Within r²SCAN, monoclinic GaPd8Sb2 (C2/m) is found to have an energy above the convex hull of 37 meV per atom, a cohesive energy (E_coh) of 4.15 eV/atom, a DOS at the Fermi level of 0.36 per eV per atom, an unrenormalized Sommerfeld coefficient γ_0 of 9.2 mJ/(mol K²), a ρ of 10.76 g/cc and a ΔE_f with SOC of -0.442 eV/atom. As measured, Fe2YbGe2 (I4/mmm) has a Sommerfeld coefficient of 200 mJ/(mol K²) (from the heat capacity). tetragonal Fe2YbGe2 (I4/mmm) was studied in r²SCAN, where its energy above the convex hull equals 2 meV per atom, its cohesive energy (E_coh) equals 4.20 eV/atom, its DOS at the Fermi level equals 0.94 per eV per atom, its unrenormalized Sommerfeld coefficient γ_0 equals 11.15 mJ/(mol K²), its ρ equals 8.62 g/cc and its ΔE_f with SOC equals -0.392 eV/atom. Within PBEsol+DMFT, orthorhombic AlVTa (Imma) is found to have a γ of 6.672 mJ/(mol K²). La2Si2O7 (P1) was studied in r²SCAN, where its 50 K vibrational entropy equals 14 J/(mol K), its 100 K vibrational entropy equals 53 J/(mol K), its 200 K vibrational entropy equals 134 J/(mol K), its 298 K vibrational entropy equals 202 J/(mol K), its 600 K vibrational entropy equals 358 J/(mol K) and its 1000 K vibrational entropy equals 487 J/(mol K). orthorhombic Al4Cu2Rh (Cmmm) was studied in r²SCAN, where its energy above the convex hull equals 0.0 meV per atom, its cohesive energy (E_coh) equals 4.48 eV/atom, its DOS at the Fermi level equals 0.24 per eV per atom, its unrenormalized Sommerfeld coefficient γ_0 equals 3.92 mJ/(mol K²) and its ρ equals 5.63 g/cc. A15 PtNb3 was studied in GGA-PBEsol, where its average linear CTE at room temperature equals 6.427 ppm/K, its average Grüneisen parameter at room temperature equals 1.790, its isobaric heat capacity at room temperature equals 99.28 J/(mol K) and its entropy at 298.15 K equals 143.84 J/(mol K). tetragonal Pt3CoLa2As4 (P-4m2) was studied in r²SCAN, where its energy above the convex hull equals 95 meV per atom, its cohesive energy (E_coh) equals 5.08 eV/atom, its DOS at the Fermi level equals 0.21 per eV per atom, its unrenormalized Sommerfeld coefficient γ_0 equals 4.9 mJ/(mol K²), its ρ equals 10.5 g/cc and its ΔE_f with SOC equals -0.952 eV/atom. cubic InPd2Ca (Fm-3m) was studied in r²SCAN, where its energy above the convex hull equals 46 meV per atom, its cohesive energy (E_coh) equals 3.86 eV/atom, its DOS at the Fermi level equals 0.46 per eV per atom, its unrenormalized Sommerfeld coefficient γ_0 equals 4.32 mJ/(mol K²) and its ρ equals 8.03 g/cc. Within PBEsol+DMFT, tetragonal Ag4PtPd4 (I4/mmm) (ε_[001] = +1%, uniaxial) is found to have a γ of 10.008 mJ/(mol K²). triclinic K2GeSe3 (P-1) was studied in r²SCAN+rVV10, where its constant-volume heat capacity (Cv, 50 K) equals 69.0 J/(mol K), its constant-volume heat capacity (Cv, 100 K) equals 111.6 J/(mol K), its constant-volume heat capacity (Cv, 200 K) equals 136.8 J/(mol K), its constant-volume heat capacity (Cv, 298 K) equals 143.4 J/(mol K), its constant-volume heat capacity (Cv, 600 K) equals 148.2 J/(mol K) and its constant-volume heat capacity (Cv, 1000 K) equals 148.8 J/(mol K). Within r²SCAN, tetragonal SnMgTm (I4/mmm) (remark: 4f levels left out) is found to have an energy above the convex hull of 0.0 meV per atom, a DOS at the Fermi level of 0.30 per eV per atom, an unrenormalized Sommerfeld coefficient γ_0 of 2.13 mJ/(mol K²), a ρ of 7.00 g/cc and a ΔE_f with SOC of -0.622 eV/atom. HfCo4Ga3 (P4/mmm) was studied in PBEsol+DMFT, where its γ equals 15.896 mJ/(mol K²). Within r²SCAN+rVV10, a-Si0.94B0.06O1.09N0.587 (remark: a learned potential made the glass; the cells have voids) is found to have a vibrational entropy (300 K) of 1.46 k_B per atom and a phonon zero-point energy of 109 meV per atom. MgNH (P6/m) was studied in r²SCAN, where its constant-volume heat capacity (Cv, 50 K) equals 4.2 J/(mol K), its constant-volume heat capacity (Cv, 100 K) equals 13.5 J/(mol K), its constant-volume heat capacity (Cv, 200 K) equals 33.6 J/(mol K), its constant-volume heat capacity (Cv, 298 K) equals 46.2 J/(mol K), its constant-volume heat capacity (Cv, 600 K) equals 60.3 J/(mol K) and its constant-volume heat capacity (Cv, 1000 K) equals 65.7 J/(mol K). Within r²SCAN, Ce2Ti2O5Se2 (I4/mmm) is found to have an energy above the convex hull of 12 meV per atom, a cohesive energy (E_coh) of 6.40 eV/atom, a DOS at the Fermi level of 0.43 per eV per atom, an unrenormalized Sommerfeld coefficient γ_0 of 11.2 mJ/(mol K²) and a ρ of 5.55 g/cc. a-Si0.82Mg0.18O1.439N0.254 was studied in r²SCAN+rVV10 (remark: a learned potential made the glass; the cells have voids), where its vibrational entropy (300 K) equals 1.64 k_B per atom and its phonon zero-point energy equals 101 meV per atom.